r²SCAN+rVV10 run on rhombohedral YBrF2 [R-3m, No. 166] finished: calculated smallest direct gap = 5.43 eV
GW (G₀W₀@r²SCAN) run on monoclinic CaTi2O5 [C2, No. 5] finished: calculated smallest direct gap = 4.66 eV, Z(VBM) = 0.73, quasiparticle weight at the conduction band minimum = 0.75
HSE run on GdVF6 [Fm-3m] finished: calculated smallest direct gap = 3.73 eV
HSE run on monoclinic CuHfF6 [C2/m, No. 12] finished: calculated smallest direct gap = 4.81 eV, calculated SOC-corrected band gap = 4.78 eV
HSE run on double perovskite Sr2YbRuO6 finished: calculated smallest direct gap = 2.47 eV
r²SCAN+rVV10 run on monoclinic Cs2Dy2US6 [C2/m, No. 12] (remark: 4f levels left out) finished: calculated smallest direct gap = 0.96 eV, calculated SOC-corrected band gap = 0.87 eV
HSE run on rhombohedral Cr2S3 (dichromium trisulfide) [R-3c, No. 167] finished: calculated smallest direct gap = 1.59 eV [experimental value: Cr2S3 (R-3): band gap = 0.98 eV (powder, UV-Vis absorption)]
HSE run on monoclinic C14H20N2O2S [P2_1, No. 4] finished: calculated smallest direct gap = 5.06 eV, calculated SOC-corrected band gap = 5.02 eV
HSE run on trigonal Sr2OF2 [P-3m1, No. 164] finished: calculated smallest direct gap = 5.88 eV, calculated SOC-corrected band gap = 5.85 eV
r²SCAN run on monoclinic KHg(SCN)3 [P2_1/m, No. 11] finished: calculated smallest direct gap = 2.40 eV, calculated SOC-corrected band gap = 2.35 eV
HSE run on SrYSi4N7 [P63mc] finished: calculated smallest direct gap = 4.32 eV, calculated SOC-corrected band gap = 4.16 eV
HSE run on orthorhombic ordered HgTe0.25S0.75 [Pmn2_1, No. 31] finished: calculated smallest direct gap = 0.28 eV
HSE run on weberite-type Na2Te2O7 finished: calculated smallest direct gap = 2.77 eV
HSE run on RbPrHgTe3 [Cmcm] (remark: 4f levels left out) finished: calculated smallest direct gap = 1.62 eV, calculated SOC-corrected band gap = 1.40 eV, calculated minimum direct band gap with spin-orbit coupling = 1.40 eV
HSE run on tetragonal MgMn3Te4 [P-4m2, No. 115] finished: calculated smallest direct gap = 2.97 eV, calculated SOC-corrected band gap = 2.82 eV
GW (G₀W₀@r²SCAN) run on monoclinic Ba2O(SO4) [C2/m, No. 12] finished: calculated smallest direct gap = 5.76 eV, Z(VBM) = 0.77, quasiparticle weight at the conduction band minimum = 0.87, calculated SOC-corrected band gap = 5.73 eV, calculated minimum direct band gap with spin-orbit coupling = 5.76 eV
HSE run on orthorhombic Rb2CuBr3 [Pnma, No. 62] finished: calculated smallest direct gap = 3.66 eV, calculated SOC-corrected band gap = 3.64 eV
HSE run on NiAs-type MnSe [P63/mmc] finished: calculated smallest direct gap = 2.70 eV, crystal density = 5.50 g/cm3, E_compound − E_competing phases = 22 meV per atom [experimental value: MnSe (F-43m): band gap = 3.4 eV (film); MnSe (cubic, Fm-3m): density = 5.45 g/cm³ (298 K)]
HSE run on orthorhombic indium monosulfide [Pnnm, No. 58] finished: calculated smallest direct gap = 2.42 eV, calculated SOC-corrected band gap = 1.81 eV [experimental value: smallest direct gap = 2.58 eV (orthorhombic, single crystal, 10 K, optical absorption), band gap = 1.9 eV (single crystal, 300 K, optical measurements)]
r²SCAN+rVV10 run on RaCaCl4 [P2/c] finished: calculated smallest direct gap = 5.80 eV, calculated SOC-corrected band gap = 5.77 eV
r²SCAN run on monoclinic CsK3Cd2Sn2 [Pm, No. 6] finished: calculated smallest direct gap = 0.52 eV, calculated SOC-corrected band gap = 0.30 eV
r²SCAN run on monoclinic Cs2Ag2PbF6 [C2/m, No. 12] finished: calculated smallest direct gap = 3.34 eV, calculated SOC-corrected band gap = 3.08 eV
HSE run on cubic KAmO3 [Pm-3m, No. 221] finished: calculated smallest direct gap = 2.63 eV
r²SCAN+U run on rhombohedral Y3MoO6 [R-3, No. 148] finished: calculated smallest direct gap = 3.39 eV